Computed values

| formula | space group | system | functional | result | measured |
|---|---|---|---|---|---|
| rhombohedral Sb | - | - | PBE0 | C33 33.7 GPa; C44 34.6 GPa; C66 36.5 GPa | C33 42.7 GPa (single crystal, 293 K, ultrasonic), C44 39.6 GPa (trigonal, single crystal, 298 K), C66 34.2 GPa (single crystal, ultrasonic pulse echo) |
| CsSb(PO4)2 | R-3, #148 | - | r²SCAN | conduction-band density-of-states effective mass 1.1 m₀; conduction-band effective DOS at 300 K 2.9e+19 cm⁻³; E_CB2 − E_CB1 3.04 eV; mh 3.8 m₀; valence-band density-of-states effective mass 7.1 m₀; 300 K effective density of valence-band states NV 4.8e+20 cm⁻³ | - |
| alpha-CF4 | C2/c | at 0.5 GPa | r2SCAN+D3(BJ) | average volume per atom 11.5 Å3/atom | CF4 (C2/c) at ambient pressure: volume 13.32 Å³/atom (diffraction) |
| Ga4NbO8 | C2/m | - | HSE06 | calculated band-gap energy 1.47 eV | - |
| TeSe3O | P1, #1 | at 2 GPa | HSE06 | calculated smallest valence-to-conduction band gap at the same k-point 1.911 eV | - |
| Al2SnSi2 | P3, #143 | - | r²SCAN | average volume per atom 21.3 Å3/atom | - |
| Te3S | P3121 | temperature: 300 | r2SCAN+rVV10 | κL along c at 300 K (r2SCAN-BTE) 1.77 W/(m·K) | - |
| SrMg14NiO16 | P4/mmm, #123 | - | r2SCAN+U | magnitude of the Ni quadrupole coupling constant 11.5 MHz; maximum nickel nuclear quadrupole resonance (NQR) frequency 5.76 MHz | - |
| C16H12N2O5 | P-1 | - | r2SCAN+rVV10 | N 2p PDOS per atom integrated over occupied states 2.7; occupied N 2p band center relative to the valence band maximum -7.15 eV | - |
| KAg2CeCl8 | P-1, #2 | - | r2SCAN+rVV10 | conduction-band density-of-states effective mass 5.0 m₀; conduction-band effective DOS at 300 K 2.8e+20 cm⁻³; E(next same-spin CB) − E(lowest CB) 0.45 eV; mh 1.7 m₀; valence-band density-of-states effective mass 6.1 m₀; 300 K effective density of valence-band states NV 3.7e+20 cm⁻³ | - |
| MgHg3Te4 | I-42m, #121 | holes | HSE06 + spin-orbit coupling | thermoelectric power at 600 K and a carrier density of 1e+18 cm⁻³ 534 μV K⁻¹; thermoelectric power at 600 K and a carrier density of 1e+19 cm⁻³ 353 μV K⁻¹; thermoelectric power at 600 K and a carrier density of 1e+20 cm⁻³ 170 μV K⁻¹; thermoelectric power at 600 K and a carrier density of 1e+21 cm⁻³ 60 μV K⁻¹ | - |
| LuNbO4 | F-43m, #216 | - | SevenNet-0 (machine-learned potential) | G_VRH 9.25 GPa; E_VRH 26.49 GPa; C11 72.70 GPa; C12 60.49 GPa; C44 12.23 GPa; Hill-averaged Poisson ratio 0.432 | - |
| ScBe4C2N | R3m, #160 | (11-20) surface plane | r²SCAN | surface energy σ 2.21 J m-2 | - |
| CuFeO3 | R-3, #148 | - | r2SCAN+U shifted to the HSE06 gap | long-wavelength index of refraction 3.15; ε_inf 9.92; 589 nm refractive index 4.08; long-wavelength refractive-index anisotropy 0.095; double refraction for 589 nm light 0.307; direct absorption onset at α = 1 μm⁻¹ 1.82 eV | - |
| G-phase Zr6Co7Al16 | - | - | r2SCAN+DMFT at 600 K with a fixed double counting, paramagnetic | paramagnetic DMFT band gap 0.0 eV; m*/m_band (DMFT) 1.16; largest single-axis instantaneous local moment from dynamical mean-field theory 1.35 Bohr magnetons; largest long-lived local moment of the paramagnet along a single axis from dynamical mean-field theory 0.21 Bohr magnetons | - |
| NiAs-type TiSe | P63/mmc | +2% biaxial strain in the (11-20) plane | HISS | lowest Γ-point phonon frequency excluding acoustic modes (imaginary reported as negative) 170.6 cm^-1 | - |